[GW (G0W0@PBE)] B1 MgO: theoretical energy band gap = 7.18 eV [experimental value: band gap = 7.7 eV (direct, optical)]
[r2SCAN+rVV10] Ca4OI6 in P63mc: theoretical energy band gap = 3.75 eV
[DD-RSH-CAM with spin-orbit coupling] KAg2PS4 in I-42m, tetragonal: theoretical energy band gap = 2.86 eV [experimental value: band gap = 2.92 eV (powder, optical absorption edge)]
[HSE06] MgZnCl4 in I-4, tetragonal: theoretical energy band gap = 6.01 eV
[HSE06] AgAl2PSe2 in I-4m2, tetragonal: theoretical energy band gap = 2.23 eV
[GLLB-SC] Ba3Si6N2O12 in P-3, +2% uniaxial strain along [1-100]: theoretical energy band gap = 8.20 eV [experimental value: unstrained Ba3Si6N2O12 (P-3): optical gap = 5.25 eV (powder, Tauc plot with exponent 1/2, diffuse reflectance)]
[PBEsol] clausthalite (PbSe), +3.6% uniaxial strain along [001], other dimensions held: theoretical energy band gap = 0.26 eV [experimental value: unstrained PbSe (Fm-3m): band gap = 0.27 eV (powder, diffuse reflectance)]
[HSE06@PBE] tetragonal BaWO4: theoretical energy band gap = 6.43 eV
[HSE06] Li2MgSi in P63mc, hexagonal: theoretical energy band gap = 0.00 eV
[HSE06] alpha-SnSe in Pnma: theoretical energy band gap = 0.36 eV [experimental value: band gap = 0.99 eV (orthorhombic (GeS-type, Pnma), single crystal, 20 K, x-polarised optical absorption)]
[PBEsol] NaCu2P in C2/m, monoclinic: theoretical energy band gap = 0.00 eV
[HSE06] AgScSe2 in R-3m, rhombohedral: theoretical energy band gap = 1.87 eV